First-principles data

We ran DFT-r2SCAN on lanthanum iridium germanide (La2Ir3Ge) (R-3m) and found that its La 5d electron count per atom (filled states) is 2.2, its lanthanum 5d band centre (filled states only, Fermi level at zero) is -3.07 eV, its La 4f electron count per atom (filled states) is 0.3, its lanthanum 4f band centre (filled states only, Fermi level at zero) is -2.08 eV, its Ir 5d electron count per atom (filled states) is 8.0 and its iridium 5d band centre (filled states only, Fermi level at zero) is -2.68 eV.

When potassium cadmium hafnium sulfide (K2CdHfS4) (P2/m) is calculated with DFT-r2SCAN, the hole effective mass along the b axis is 0.32 m_e, the m* of holes at 4° from the a-axis is 1.1 m_e and the hole effective mass at 4° from the normal to the ab plane is 5.6 m_e.

When Na2FeC5N6H4O3 (Pnnm) (-3% biaxial strain in the (001) plane) is calculated with DFT-r2SCAN, the cell volume per atom is 12.9 A^3/atom. When unstrained Na2FeC5N6H4O3 (Pnnm) is measured, the volume is 13.72 Å³/atom (293 K, diffraction).

When aluminum carbide (Al2C) (R-3m) is calculated with DFT-r2SCAN, the total magnetic moment per atom is 0.00 Bohr magnetons per atom.

When C14H20Cl2N4O4 (P-1) is calculated with r2SCAN+rVV10 shifted to the HSE06 gap, the direct absorption edge (α = 1 μm⁻¹) is 3.74 eV, the computed absorption onset energy minus bandgap is 0.05 eV, the direct absorption edge (α = 10 μm⁻¹) is 3.74 eV, the α_direct at λ = 589 nm is 0.00 per μm and the ideal solar cell efficiency for a 0.5 μm thick absorber with direct absorption only is 0.4 %.

We ran a dielectric-dependent hybrid + SOC on β-Ga0.5Al1.5O3/β-In0.5Al1.5O3, strained to β-Al0.75Ga1.25O3 (001) (remark: this method failed a lab check: barrier for holes) and found that its valence band offset of β-Ga0.5Al1.5O3 with respect to β-In0.5Al1.5O3 is -0.129 eV.

When Ra2SrS3 (Immm) is calculated with SOGGA11, the computed electronic band gap is 3.23 eV.

We ran r2SCAN+rVV10 shifted to the HSE06 gap on strontium lead chloride (SrPbCl4) (I41/amd) and found that its ordinary-ray index of refraction at a wavelength of 589 nm is 1.96 and its refractive index for 589 nm light polarised parallel to the c-axis is 1.95.

When intermetallic PtCu3Al4 (P4/mmm) is calculated with DFT (LDA) (remark: doubtful: it includes the strain energy of another functional's geometry), the E_form is -0.38 eV atom⁻¹.

We ran DFT-r2SCAN on intermetallic LaAgGa5 (P4/mmm) and found that its imaginary part of the interband dielectric function at 0.5 eV is 109, its imaginary part of the interband dielectric function at 0.75 eV is 70, its imaginary part of the interband dielectric function at 1 eV is 40, its imaginary part of the interband dielectric function at 1.25 eV is 30, its imaginary part of the interband dielectric function at 1.5 eV is 33 and its imaginary part of the interband dielectric function at 2 eV is 26.

When the (100) face of C24H32CuN4O6 (P-1) (top layer H (out of CH3), then H (out of CH2), CH (out of CH2), H, CO, CH2 (out of CH3) and H) is calculated with r2SCAN+rVV10, the computed energy gap at the surface is 1.88 eV.

When magnesium hafnium nitride (Mg4HfN4) (Cmcm) is calculated with DFT-r2SCAN, the total magnetic moment per atom is 0.00 Bohr magnetons per atom.